Computed values

formula, symmetry, case, method, remark, result, experiment
ZnAl3, R-3m, -, r2SCAN meta-GGA, -, superconducting pairing gap 0.11 meV; London magnetic penetration depth 22 nm; superconducting coherence length 1900 nm; Sommerfeld constant γ including the electron-phonon factor (1 + λ) 4.6 mJ/(K² mol of formula units); spin-summed density of states at the Fermi energy 0.34 per eV per atom; intraband plasma frequency Ωp 10.7 eV, -
RhZn3, P63/mmc, -, r2SCAN meta-GGA, -, 400–700 nm absorption cross section per volume of a sphere in water in the small-particle limit 25 μm²/μm³; 700–1350 nm absorption cross section per volume of a sphere in water in the small-particle limit 5.1 μm²/μm³, -
La5Fe2, C2/c, -, r2SCAN meta-GGA, -, net spin moment 0.0 Bohr magnetons per atom, -
hexagonal vanadium aluminum carbide (0001)/A15 Nb3Te(111) interface, -, -, r²SCAN+rVV10, -, interface separation energy 4.29 J/m^2; shortest distance across the interface 2.59 Å; ΔΦ (V2AlC relative to Nb3Te) 1.37 eV, -
ZnCrAsO6, P4_2nm, -, r²SCAN+U shifted to the HSE06 gap, -, ordinary index no at 589 nm (E ⊥ c) 3.03; refractive index nc at 589 nm 2.81, -
Y3Au4, R-3, -, r2SCAN meta-GGA, -, "intraband plasma frequency 2.32 eV; Fermi-surface rms average of vF 3.14 ×10⁵ m/s; ρ0λ product 31.8 ×10⁻¹⁶ Ω m²; minimum plasma energy ħω_p 2.26 eV; ωp,max 2.43 eV; electrical resistivity times electron mean free path (ρ·λ) for transport along the best axis 27.1 ×10⁻¹⁶ Ω m²", -
Al2TeS4, I4/m, temp. 600 K, r2SCAN meta-GGA, -, size of cubic forces relative to harmonic forces in per cent for classical thermal motion 23; percentage contribution of four-phonon processes to the scattering of heat-carrying phonons 14; percentage contribution of tunneling to thermal conductivity 7, -
ZnNi2O4, I4_1/amd, "double counting: following, bands: pbesol, kelvin: 600", "PBEsol+DMFT at 600 K, paramagnetic", -, "paramagnetic bandgap Eg calculated with DMFT 0.0 eV; max. long-lived local moment mz (DMFT, PM phase) 0.99 μ_B; max. local √⟨m_z²⟩ (DMFT) 1.38 μ_B", -
spinel zinc iron oxide, Fd-3m, -, r²SCAN+U, -, modulus of rigidity 75.2 GPa; E-modulus 198 GPa; Poisson ratio (ν) 0.32; density ρ 5.31 g/cm^3; incompressibility K 184 GPa; universal elastic anisotropy (AU) 0.42, "shear modulus = 62.5 GPa (single crystal, Hill average of ultrasonic elastic constants of Watanabe et al.), density = 5.32 g/cm³ (franklinite, spinel, specific gravity of mineral), bulk modulus = 180 GPa (spinel, powder, 298 K, isothermal, 2nd-order Birch-Murnaghan fit, K'=4 fixed, high-pressure X-ray diffraction)"
La2Pa2Se7, Imm2, -, HSE06 hybrid DFT, -, calculated minimum vertical gap between the valence and conduction bands 0.79 eV, -
ordered NiGe0.5Si0.5, P4/nmm, +3% biaxial strain parallel to (001), HSE06 hybrid DFT, -, calculated Eg 0.0 eV, -
Cd3SnHgSe5, R3m, -, PET-OMat-S (machine-learned potential), -, frequency of the lowest Γ-point optical mode (negative values denote imaginary frequencies) -47.77 cm^-1, -
WC-type zirconium monotelluride (11-20)/monoclinic arsenic trisulfide (010) interface, -, -, r²SCAN+rVV10, -, shortest distance across the interface 2.51 Å; interface dipole potential -1.30 eV, -
Zr4PtC2, Cmcm, -, r2SCAN meta-GGA, -, "intraband plasma frequency 3.28 eV; Fermi-surface rms average of vF 4.06 ×10⁵ m/s; ρ0λ product 19.6 ×10⁻¹⁶ Ω m²; minimum plasma energy ħω_p 1.66 eV; ωp,max 4.86 eV; electrical resistivity times electron mean free path (ρ·λ) for transport along the best axis 9.38 ×10⁻¹⁶ Ω m²", -
ordered Cs0.5Rb1.5ThTe3, C2/m, -, r²SCAN+rVV10, -, calculated Eg 1.5 eV, -
HfTa2B6, P6/mmm, -, r2SCAN meta-GGA, -, ε1 at 633 nm -12; imaginary part of the dielectric function at 633 nm 15, -
Pu3O8, Cmc2_1, -, r²SCAN+U, -, E_f -2.8 eV atom⁻¹, -
"MAX-phase Zr2InN(0001)/cubic indium phosphide (111)B interface, fit 2", -, -, r²SCAN+rVV10, this method failed a lab check: work of separation, interface separation energy 3.76 J/m^2, -
KLaSiS4, P2_1, temp. 300 K, r²SCAN+rVV10, -, phonon thermal conductivity along the a axis 0.76 W m-1 K-1; b-axis lattice thermal conductivity 1.0 W m-1 K-1; lattice thermal conductivity κl in the c direction 0.59 W m-1 K-1, -
15R-ZnS, R3m, "Ho on Zn's site, site 3a at 0 0 0.4", r²SCAN with HSE06 band edges, 4f levels left out, transition level ε(+/0) measured from the VBM 3.38 eV; transition level ε(+/0) measured down from the CBM 0.04 eV; transition level ε(0/-) measured from the VBM 3.40 eV; transition level ε(0/-) measured down from the CBM 0.03 eV, -
YAu/Cd2SeTe(001) Schottky junction, -, -, r²SCAN with HSE06 band edges, this method failed its lab check, electron injection barrier -0.33 eV; hole injection barrier 1.43 eV, -
Ca2Ag3InGa4, P-4m2, -, r2SCAN meta-GGA, -, DOS at the Fermi level 0.40 per eV per atom, -
I4/mcm W5Si3(101) on P42/mnm NiF2(101), -, -, r²SCAN+rVV10, -, shortest distance across the interface 1.84 Å; interface dipole potential -0.50 eV, -
BaMgHfSe4, P4/nbm, -, r2SCAN meta-GGA, -, density ρ 4.789 g/cm^3; mean NN distance 2.663 Å; unit-cell parameter a 8.283 Å; unit cell dimension c 6.630 Å; mean distance between the hafnium site and the 4 closest atoms 2.512 Å, -
Rb2SnSb2, Ibam, -, DD-RSH-CAM, -, calculated Eg 1.5 eV, -
antiperovskite potassium auride oxide, -, -, r²SCAN+rVV10, -, modulus of rigidity 13.7 GPa; E-modulus 34.3 GPa; Poisson ratio (ν) 0.26; density ρ 3.95 g/cm^3; incompressibility K 23.5 GPa; universal elastic anisotropy (AU) 0.86, -
C8H12Br2O4, P2_1/c, "F replacing O (FO), reduced coordinates (0.45, 0.14, 0.26), position 4e", r²SCAN+rVV10 with HSE06 band edges, -, "zero-phonon line for electron capture in charge state +1 3.37 eV; dFC (electron capture, initial charge state +1) 0.97 eV; mean phonon energy of the q → q − 1 electron-capture transition with q = +1 111 meV; classical NMP barrier (e⁻ capture, initial charge state +1) 1.50 eV; emission peak energy for radiative electron capture in charge state +1 2.41 eV; 300 K emission peak width (FWHM) for capture of a CBM electron by the +1 charge state 0.78 eV", -
Nb2Ru5SiB2, P4/mbm, -, r2SCAN meta-GGA, -, Nb 4d partial density of states at the Fermi level per eV per Nb atom 0.60; Ru 4d partial density of states at the Fermi level per eV per Ru atom 0.30; Si 3p partial density of states at the Fermi level per eV per Si atom 0.059; B 2p partial density of states at the Fermi level per eV per B atom 0.078, -
CaAu3Sb, P21/c, -, r2SCAN meta-GGA, -, density of states at the Fermi energy including spin-orbit interaction 0.34 per eV per atom, -
NaCuHgSiS4, I-4, -, DFT-LDA, without LO-TO splitting, highest phonon wavenumber at q = 0 (without LO–TO splitting) 522 cm^-1, -
SrMg10Ag2, Fmmm, -, r2SCAN meta-GGA, -, "resistivity × MFP, worst axis 14.5 ×10⁻¹⁶ Ω m²", -
Ba5Mn2Cu2Al2As6Te2, I-4m2, -, r2SCAN meta-GGA, -, mean atomic volume 26 A^3/atom, -